Within r2SCAN meta-GGA, CuSi$_{3}$P$_{4}$ (I$\bar{4}$2m) is found to have a volume of 18 Å³ per atom.
Sb(NH$_{3}$)Cl$_{7}$ (P1) was studied in r2SCAN+D4, where its volume equals 21 Å³ per atom.
NiSiS (P2$_{1}$3) was studied in DFT (PBE), where its volume equals 14 Å³ per atom.
Within r2SCAN meta-GGA, Cu$_{6}$NiS$_{7}$ (P3m1) is found to have a volume of 17 Å³ per atom.
Experimentally, OsAs2 (Pnnm) has a volume of 16.66 Å³/atom (298 K, diffraction). Within rSCAN, omeiite (OsAs$_{2}$) is found to have a volume of 17 Å³ per atom.
In experiments on unstrained BaF2 (Fm-3m), the volume is 19.86 Å³/atom (diffraction). cubic barium fluoride (-1% biaxial strain parallel to (111)) was studied in WC, where its volume equals 19 Å³ per atom.
rock-salt strontium telluride was studied in DFT-LDA, where its volume equals 35 Å³ per atom.
In the lab, CaTe (Fm-3m) shows a volume of 31.93 Å³/atom (diffraction). Within r2SCAN meta-GGA, rock-salt CaTe (Fm-3m) is found to have a volume of 33 Å³ per atom.
In the lab, BP (F-43m) shows a volume of 11.77 Å³/atom (diffraction). Within DFT (PBE), zinc-blende boron phosphide is found to have a volume of 12 Å³ per atom.
Within r2SCAN meta-GGA, ordered Ga$_{0.75}$Al$_{0.25}$ (Cm) is found to have a volume of 19 Å³ per atom.
In experiments on NbC (Fm-3m) at ambient pressure, the volume is 11.16 Å³/atom (diffraction). Within MACE-MPA-0 (machine-learned potential), rock-salt niobium carbide (pressure: 2.5 GPa) is found to have a volume of 11 Å³ per atom.
As measured, unstrained BAs (F-43m) has a volume of 13.63 Å³/atom (diffraction). Within GFN1-xTB (tight binding), zinc-blende boron arsenide (-1.2% biaxial strain parallel to (110)) is found to have a volume of 13 Å³ per atom.